PBEsol+DMFT run on Hf2VS4Se2 in P3m1, on the lattice of Mo2VS4Se2 finished: γel = 13.725 mJ/(mol K²)
PBEsol+DMFT run on Co1 Rh1 in Amm2, on the lattice of FeCo (remark: doubtful: the result may owe much to the strain of another method's geometry) finished: γel = 11.284 mJ/(mol K²)
PBEsol+DMFT run on Ca6 Ni1 Sb2 in P-62m finished: γel = 13.824 mJ/(mol K²)
PBEsol+DMFT run on Cu1 Ni1 Rh4 in P3m1, -2.4% uniaxial strain along [0001] finished: γel = 44.586 mJ/(mol K²)
PBEsol+DMFT run on Al1 B6 Hf2, film with its surfaces parallel to the (10-10) planes, about 9 Å thick ({11-20} on the underlying hexagonal axes), with Ti for the outermost Hf finished: γel = 11.628 mJ/(mol K²)
PBEsol+DMFT run on Fe3 Ru5 in P2/m finished: γel = 44.232 mJ/(mol K²)
PBEsol+DMFT run on Ag1 O2 Pd1 in P63/mmc finished: γel = 22.384 mJ/(mol K²)
PBEsol+DMFT run on Ni2 Rh1 Ti1 in I4/mmm, on the lattice of TiRhCu2 finished: γel = 35.008 mJ/(mol K²)
PBEsol+DMFT run on O2 Pd1 Rh1 in R-3m, -2% uniaxial strain along [11-20] finished: γel = 1.720 mJ/(mol K²)
PBEsol+DMFT run on In5 Ti2 in P4/mbm finished: γel = 15.316 mJ/(mol K²)
PBEsol+DMFT run on Au1 Cu2 Nb3 Zn6 in Cmmm finished: γel = 11.21 mJ/(mol K²)
PBEsol+DMFT run on Ni7 W1 in I4/mmm finished: γel = 28.976 mJ/(mol K²)
PBEsol+DMFT run on MgTi4SnC2 in P-6m2 finished: γel = 8.792 mJ/(mol K²)
PBEsol+DMFT run on ZrNbFe2Ir2Ga2 in P-4m2 finished: γel = 23.824 mJ/(mol K²)
PBEsol+DMFT run on Ga1 Hf3 In2 Ru6 in Immm finished: γel = 32.30 mJ/(mol K²)
PBEsol+DMFT run on ReB2-type RuB2 in P63/mmc finished: γel = 2.472 mJ/(mol K²); vs expt.: RuB2 (Pmmn): Sommerfeld coefficient = 1.65 mJ/(mol K²) (from 0.085 to 3 K, from the heat capacity, on a polycrystal)
PBEsol+DMFT run on Ag5 Ni1 Pt3 in Imm2 finished: γel = 17.613 mJ/(mol K²)
PBEsol+DMFT run on Hf2Mn3Fe in R-3m finished: γel = 63.84 mJ/(mol K²)
PBEsol+DMFT run on Co3 Nb2 Ru7 in Pm finished: γel = 38.45 mJ/(mol K²)
PBEsol+DMFT run on Ti3PdAl2, (100) film, about 10 Å thick ({110} on the underlying tetragonal axes) finished: γel = 30.822 mJ/(mol K²)
PBEsol+DMFT run on Hf1 Ni2 Sc1 in Cmmm finished: γel = 9.064 mJ/(mol K²)
PBEsol+DMFT run on Ge2 Ni3 Ta1 in P63/mmc finished: γel = 9.096 mJ/(mol K²)
PBEsol+DMFT run on Fe1 Ir2 Zn1 in P4/mmm, +2% biaxial strain in the (001) plane finished: γel = 36.876 mJ/(mol K²)
PBEsol+DMFT run on ZrCr2Se8 in P-3m1, on the lattice of ZrMo2Se8 finished: γel = 5.38 mJ/(mol K²)
PBEsol+DMFT run on Li1 Na1 Ni2 O4 in P-1 finished: γel = 41.184 mJ/(mol K²)
PBEsol+DMFT run on CrV2WN4 in P-6m2 finished: γel = 16.720 mJ/(mol K²)
PBEsol+DMFT run on Co5Ge3 in Cmmm, +2.4% biaxial strain in the (010) plane, other dimensions held finished: γel = 30.128 mJ/(mol K²)
PBEsol+DMFT run on Co1 Pt2 in Immm, on the lattice of RhPt2 finished: γel = 54.54 mJ/(mol K²)
PBEsol+DMFT run on Al3 Ta2 Ti2 in R-3m finished: γel = 13.874 mJ/(mol K²)
PBEsol+DMFT run on N6 Ta5 V3 in C2/m finished: γel = 22.06 mJ/(mol K²)
PBEsol+DMFT run on Co3 Ni2 Rh1 in P3m1 finished: γel = 74.76 mJ/(mol K²)
PBEsol+DMFT run on delafossite PdCoO2 in R-3m, +2.4% shear strain between [11-20] and [1-100] finished: γel = 1.420 mJ/(mol K²); vs expt.: unstrained PdCoO2 (R-3m): Sommerfeld coefficient = 1.28 mJ/(mol K²)